Computed values

DFT-r2SCAN predicts that Pa1 Pt5 [F-43m] has a resistivity at 300 K of 35.4 μΩ cm.

DFT-r2SCAN gives C1 Pb1 Sc2 [P63/mmc] a resistivity at 300 K of 25.9 μΩ cm.

DFT-PBEsol predicts that Ge4 Ir4 Sr3 [I-43m] has a resistivity at 300 K of 130.8 μΩ cm.

DFT-PBEsol gives rock salt ZrN [Fm-3m] ([110] axis strained uniaxially by +1%) a resistivity at 300 K of 11.6 μΩ cm. As measured, unstrained ZrN (Fm-3m) has a resistivity of 20 μΩ cm (ceramic).

DFT-PBEsol predicts that C1 Mo1 Si1 Ti1 [P63mc] has a resistivity at 300 K of 28.6 μΩ cm.

DFT-PBEsol predicts that B20 RhSn has a resistivity at 300 K of 47.8 μΩ cm.

DFT-r2SCAN predicts that hcp Sc [P63/mmc] (-4.5% uniaxial strain along [0001], other dimensions held) has a resistivity at 300 K of 44.3 μΩ cm. As measured, unstrained Sc (P63/mmc) has a resistivity of 61 μΩ cm (295 K).

DFT-PBEsol predicts that K [Im-3m] has a resistivity at 300 K of 5.9 μΩ cm. As measured, it has a resistivity of 7.2 μΩ cm (293 K).

DFT-r2SCAN gives B2 Rh3 Sr1 [P6/mmm] a resistivity at 300 K of 12.2 μΩ cm.

DFT-PBEsol gives Ag (P = 15 GPa) a resistivity at 300 K of 1.2 μΩ cm. Measurements on Ag (cubic, Fm-3m) at ambient pressure find a resistivity of 1.59 μΩ cm (293 K).

DFT-r2SCAN predicts that Mo2 Ta1 Ti1 [P4mm] has a resistivity at 300 K of 18.4 μΩ cm.

DFT-r2SCAN gives delta′-LiAl3 [Pm-3m] a resistivity at 300 K of 4.7 μΩ cm.

DFT-PBEsol gives fluorite-type PtGa2 [Fm-3m] (+2% biaxial strain in the (110) plane, other dimensions held) a resistivity at 300 K of 12.9 μΩ cm. In the lab, unstrained PtGa2 (Fm-3m) shows a resistivity of 19.05 μΩ cm (single crystal, 293 K, four-probe).

DFT-PBEsol predicts that Hf1 Mo1 N2 [P-6m2] (remark: doubtful) has a resistivity at 300 K of 55.1 μΩ cm.

DFT-r2SCAN gives Li [Im-3m] a resistivity at 300 K of 9.9 μΩ cm. In the lab, it shows a resistivity of 8.55 μΩ cm (bcc, 273 K).

DFT-r2SCAN predicts that RhCuAl2 [P4/mmm] has a resistivity at 300 K of 9.7 μΩ cm.